Simulation summary

SrRuAgP [No. 129] was studied in r2SCAN+rVV10, where its computed E_gap equals 0.00 eV.

In the lab, MgAl2S4 (Pnma) shows an optical gap of 4.33 eV (at 13 K, by optical absorption, on a single crystal). Within HSE06 hybrid DFT, magnesium thioaluminate [No. 166] is found to have a computed E_gap of 2.98 eV.

Within HSE06 hybrid DFT, Cs6ZnTl6Ge6 [No. 205] is found to have a computed E_gap of 0.78 eV.

Experimentally, unstrained MgSe (zincblende, F-43m) has a band gap of 4.0 eV. zinc blende magnesium selenide (ε_biax = -1.5% in the (001) plane) was studied in vdW-DF, where its computed E_gap equals 2.71 eV.

Within DD-r2SCANH, H3SBr [No. 160] (under uniaxial strain of +3% in the [1-100] direction) is found to have a computed E_gap of 6.78 eV.

Within HSE06 hybrid DFT, K2AlHF4 [No. 123] is found to have a computed E_gap of 7.43 eV.

Within HSE06 hybrid DFT, KMgAlF6 [No. 74] is found to have a computed E_gap of 8.72 eV.

Within HSE06 hybrid DFT, AlGeTe3 [No. 162] is found to have a computed E_gap of 1.66 eV.

Within PBEsol with Hubbard-I f levels, gadolinium hexaboride [No. 221] (using the r²SCAN-relaxed structure) is found to have a computed E_gap of 0.00 eV.

Within HSE06 hybrid DFT, RaZnAm2O5 [No. 140] is found to have a computed E_gap of 2.62 eV.

Measurements on unstrained CdSiP2 (chalcopyrite, I-42d) find a band gap of 2.2 eV (298 K). Within rMGGAC, CdSiP2 [I-42d] (-0.5% biaxial strain in the (001) plane) is found to have a computed E_gap of 1.97 eV.

Mn3FeS4 [No. 215] was studied in r2SCAN meta-GGA, where its computed E_gap equals 0.36 eV.

Within HSE06+D3(BJ), Mo3S3Se2Te [P3m1] is found to have a computed E_gap of 0.00 eV.

Within r2SCAN meta-GGA, FrAu2CuSe2 [No. 12] (under uniaxial strain of -2% in the [010] direction) is found to have a computed E_gap of 1.52 eV.

Within B3PW91, BeCu2GeS4 [No. 40] is found to have a computed E_gap of 1.99 eV.

AlSiS3 [No. 162] was studied in DFT (PBEsol), where its computed E_gap equals 1.69 eV.

Within HSE06 hybrid DFT, rubidium tetrafluoroborate [No. 63] is found to have a computed E_gap of 9.77 eV.

InBiTa2O8 [No. 82] (at the lattice parameters of InBiV2O8) was studied in M06-SX, where its computed E_gap equals 3.48 eV.

Within r2SCAN meta-GGA, CsHf4Zr6As8Te4 [No. 10] is found to have a computed E_gap of 0.00 eV.

Within HSE06 hybrid DFT, C5H4ClNO3S [No. 14] is found to have a computed E_gap of 4.28 eV.

Within DD-r2SCANH with spin-orbit coupling, MgAl2GeN4 [No. 121] is found to have a computed E_gap of 5.63 eV.

Within HSE06 hybrid DFT, In2GaAlN4 [No. 38] is found to have a computed E_gap of 1.88 eV.

RbAg2SbS4 [No. 121] was studied in r2SCAN+rVV10, where its computed E_gap equals 0.67 eV.

Within HSE06 hybrid DFT, Pa(SO4)2I [No. 164] is found to have a computed E_gap of 1.72 eV.

Within rVV10, Ca3As2P [No. 189] (under uniaxial strain of -0.75% in the [0001] direction) is found to have a computed E_gap of 0.00 eV.

Li2CaUTe4 [No. 10] was studied in r2SCAN+rVV10, where its computed E_gap equals 0.00 eV.

Within HSE06 hybrid DFT, KNa2P [Pmmn] is found to have a computed E_gap of 0.93 eV.

Within r2SCAN meta-GGA, NiPt2Si2 [No. 2] is found to have a computed E_gap of 0.00 eV.

Within HSE06 hybrid DFT, HoY4N5 [I4/mmm] (remark: 4f levels left out) is found to have a computed E_gap of 1.06 eV.

Within r2SCAN meta-GGA, Cu2CdGeSe2S2 [No. 42] is found to have a computed E_gap of 0.48 eV.

Mg3Ca [No. 225] (at the lattice parameters of Mg3La) was studied in vdW-DF, where its computed E_gap equals 0.00 eV.

The (11-20) surface of Na2AgAuTe2 [P-6m2] (7.0 Å film) was studied in HSE06 hybrid DFT, where its computed E_gap equals 2.24 eV.